Computed values

Ti₂CoPt₂Si₄ (P3̄m1, trigonal)
functional: HSE06 hybrid DFT
volume: 15.4 Å³ per atom

ordered Hf₀.₅Zr₀.₅Au (P4mm, tetragonal)
functional: r2SCAN meta-GGA
volume: 19.6 Å³ per atom

Ti3Sn (Cmcm)
functional: r2SCAN meta-GGA
volume: 18.0 Å³ per atom

ruthenium tetroxide (I4̄2m, tetragonal), under 6 GPa
functional: DFT-LDA
volume: 11.5 Å³ per atom

K₂MgSiTe₄ (I4̄2m, tetragonal)
functional: r²SCAN+rVV10
volume: 32.2 Å³ per atom

C₉H₁₁FN₂O₅ (P2₁, monoclinic)
functional: r²SCAN+rVV10
volume: 8.6 Å³ per atom

ordered HgS₀.₁₂₅Se₀.₈₇₅ (P3m1, trigonal)
functional: PET-OMAD-S (machine-learned potential)
volume: 28.4 Å³ per atom

Li₄CuPu₃S₈ (R3̄m, rhombohedral)
functional: r2SCAN meta-GGA
volume: 19.8 Å³ per atom

SrMnO3 (Pm-3m)
functional: r²SCAN+U
volume: 11.0 Å³ per atom
experiment: SrMnO3 (P63/mmc): volume = 11.64 Å³/atom (diffraction)

PbOsBr6 (C2/c)
functional: r²SCAN+rVV10
volume: 28.8 Å³ per atom

Mg8SeTe7 (Pmm2)
functional: B3LYP
volume: 33.7 Å³ per atom

Hg2PCl2 (C2/m)
functional: r²SCAN+rVV10
volume: 23.6 Å³ per atom